Within r2SCAN, Ti3CuAl2N in Fd-3m is found to have a volume of 13.2 Å³/atom.
Within r2SCAN+rVV10, Rb3AuCl6 in P2_1/c, monoclinic is found to have a volume of 30.0 Å³/atom.
Within r2SCAN, Mo5As4 in I4/m, tetragonal is found to have a volume of 16.9 Å³/atom.
Within PET-MAD-S 1.6 (machine-learned potential), CsZnTlCl4 in I4mm, tetragonal is found to have a volume of 29.9 Å³/atom.
YZr5O12 in P1, triclinic was studied in r2SCAN, where its volume equals 11.8 Å³/atom.
Measurements on unstrained Y6WO12 (R-3) find a volume of 13.45 Å³/atom (diffraction). Y6WO12 in R-3, rhombohedral (-1% [0001] uniaxial strain) was studied in r2SCAN, where its volume equals 13.5 Å³/atom.
Within PBEsol, CuHg2AlSe4 in I-4, tetragonal is found to have a volume of 24.7 Å³/atom.
CdAl3Sb5 in P3m1 was studied in r2SCAN+rVV10, where its volume equals 30.2 Å³/atom.
Within r2SCAN+U, La2PuO6 in Immm, orthorhombic is found to have a volume of 14.2 Å³/atom.
Within r2SCAN, EuAg15BeAl7B8O32 in P1, triclinic is found to have a volume of 10.8 Å³/atom.
Within optPBE-vdW, Ca4TeSeF4 in Cmmm, orthorhombic (+3% (001) biaxial strain) is found to have a volume of 19.7 Å³/atom.
Within r2SCAN, HfMoO4 in C2/m, monoclinic is found to have a volume of 11.4 Å³/atom.
D022 titanium trialuminide in I4/mmm, tetragonal was studied in r2SCAN+D3, where its volume equals 15.4 Å³/atom.
eta-carbide-type Hf4Co2N was studied in r2SCAN, where its volume equals 15.4 Å³/atom.
Within r2SCAN, LiRu7Rh4 in P3m1, trigonal is found to have a volume of 13.6 Å³/atom.
Experimentally, LuNiGe2 (Immm) has a volume of 16.95 Å³/atom (293 K, diffraction). Within r2SCAN, LuNiGe2 in Cmcm is found to have a volume of 16.9 Å³/atom.